First-principles data

Q: What does PBEsol+DMFT at 600 K with a fixed double counting, paramagnetic give for Fe6NiRh4Ga (Pmmm) (double counting: fixed, bands: pbesol, kelvin: 600)?
A: The DMFT bandgap Eg in the PM phase is 0.0 eV, the largest long-lived local moment of the paramagnet along a single axis from dynamical mean-field theory is 2.78 μ_B and the maximum root-mean-square z component of the instantaneous local moment in DMFT is 2.94 μ_B.

Q: What does PBEsol+DMFT at 600 K with a fixed double counting, paramagnetic give for Cr3GeC (Cmcm) (double counting: fixed, bands: pbesol, kelvin: 600)?
A: The DMFT bandgap Eg in the PM phase is 0.0 eV, the effective mass enhancement from dynamical mean-field theory is 2.08, the Sommerfeld parameter γ per f.u. in dynamical mean-field theory (DMFT) is 32.6 mJ/(mol K²), the largest long-lived local moment of the paramagnet along a single axis from dynamical mean-field theory is 1.17 μ_B and the maximum root-mean-square z component of the instantaneous local moment in DMFT is 2.31 μ_B.

Task: estimate the PBEsol+DMFT at 600 K with U = 7.5 eV and no U on the anions, paramagnetic result for cubic SrFeO3 (u: 7.5, double counting: following, bands: pbesol, kelvin: 600).
Answer: DMFT bandgap Eg in the PM phase 0.0 eV, largest long-lived local moment of the paramagnet along a single axis from dynamical mean-field theory 3.43 μ_B and maximum root-mean-square z component of the instantaneous local moment in DMFT 3.635 μ_B
As measured, SrFeO3 (Pm-3m) has a band gap of 0.0 eV (film, ellipsometry).

Q: What does PBEsol+DMFT at 600 K with a fixed double counting, paramagnetic give for Sc5Ni2Sb (I4/mcm)?
A: The DMFT bandgap Eg in the PM phase is 0.0 eV, the effective mass enhancement from dynamical mean-field theory is 1.02, the Sommerfeld parameter γ per f.u. in dynamical mean-field theory (DMFT) is 20.2 mJ/(mol K²), the maximum root-mean-square z component of the instantaneous local moment in DMFT is 1.02 μ_B and the largest long-lived local moment of the paramagnet along a single axis from dynamical mean-field theory is 0.04 μ_B.